Computed values

crystal & symmetry & system & functional & remark & result & experiment \\
\hline
glassy germanium-phosphorus-tellurium-sulfur (5 at.% Ge, 15 at.% P, 45 at.% Te and 35 at.% S) & - & - & r2SCAN+rVV10 & a learned potential made the glass; the alloy has partly unmixed & mass per unit volume 4.16 g/cm3 & - \\
NiPtFe$_5$Mn & Amm2 & - & r2SCAN & - & net magnetic moment μ 2.4 μB per atom & - \\
GaPd$_2$Gd & Pnma & - & r2SCAN & - & EFG tensor eigenvalue V$_{zz}$ for Gd 7.65 ×10²¹ V/m²; asymmetry parameter of the electric field gradient at Gd 0.55; magnitude of the Gd quadrupole coupling constant 235 MHz; highest Gd NQR frequency 123 MHz; EFG tensor eigenvalue V$_{zz}$ for Pd -6.47 ×10²¹ V/m²; asymmetry parameter of the electric field gradient at Pd 0.81 & - \\
ZnCdO$_2$ & P$\bar{4}$m2 & electrons & HSE06 with spin–orbit coupling & - & Seebeck coefficient α for a doping density of 1e+18/cm³ at 900 K -433 uV/K; Seebeck coefficient α for a doping density of 1e+19/cm³ at 900 K -241 uV/K; Seebeck coefficient α for a doping density of 1e+20/cm³ at 900 K -91 uV/K & - \\
La$_3$Ba$_2$Si$_7$ & P$\bar{6}$2m & - & r2SCAN & - & cell volume per atom 26 Å³/atom & - \\
Ta$_3$RhS$_6$ & P6$_3$22 & - & r2SCAN & - & cell volume per atom 17 Å³/atom & - \\
Zn$_3$HgSe$_4$ & Pmn2$_1$ & T = 300 K & r2SCAN+rVV10 & - & 3rd-order/2nd-order force ratio in percent for thermal displacements with classical statistics 23; percentage of the inverse lifetime of heat-carrying phonons due to four-phonon collisions 19; off-diagonal contribution to lattice thermal conductivity in percent 6 & - \\
CuAl2-type iron hemiboride & - & - & LAK & - & cell volume per atom 10 Å³/atom & volume 9.24 Å³/atom (diffraction) \\
erbium(III) selenite & P$\bar{1}$ & - & r2SCAN & - & cell volume per atom 15 Å³/atom & volume 14.99 Å³/atom (diffraction) \\
Hf$_2$S$_3$ & R$\bar{3}$ & - & r2SCAN & - & calculated electronic band gap 0.0 eV & - \\
Ag$_2$NaPS$_4$ & I$\bar{4}$2m & - & r2SCAN & - & effective mass of electrons 0.29 mₑ & - \\
Cd$_3$MgTe$_4$ & Amm2 & Cr substituting for Mg, in the growth limit that most favours this defect & r2SCAN+rVV10 with HSE06 band edges & - & formation energy with the Fermi level at midgap 0.91 eV & - \\
Au$_2$Ni$_4$Ge$_7$ & C2/m & - & r2SCAN & - & absorptive part of the interband relative permittivity at 3 eV 16; absorptive part of the interband relative permittivity at 5 eV 8.9 & - \\
CuRhSnSe4 & Imma & - & r2SCAN & - & vibrational Helmholtz free energy at 50 K 29 meV/atom; vibrational Helmholtz free energy at 100 K 25 meV/atom; vibrational Helmholtz free energy at 200 K 5 meV/atom; vibrational Helmholtz free energy at 298 K -26 meV/atom; vibrational Helmholtz free energy at 600 K -163 meV/atom; vibrational Helmholtz free energy at 1000 K -405 meV/atom & - \\
cubic CdS(111)A/hexagonal SrIn$_2$P$_2$(0001) interface, coincidence cell 2 & - & - & r2SCAN+rVV10 with HSE06 band edges & - & band offset VBM(film) − VBM(substrate) -1.44 eV; band offset CBM(film) − CBM(substrate) -0.335 eV & - \\
body-centered cubic Li(100)/cubic RuSi(100) interface & - & - & r2SCAN+rVV10 & this method failed a lab check: work of separation & work of separation per unit area 2.37 J/m^2 & - \\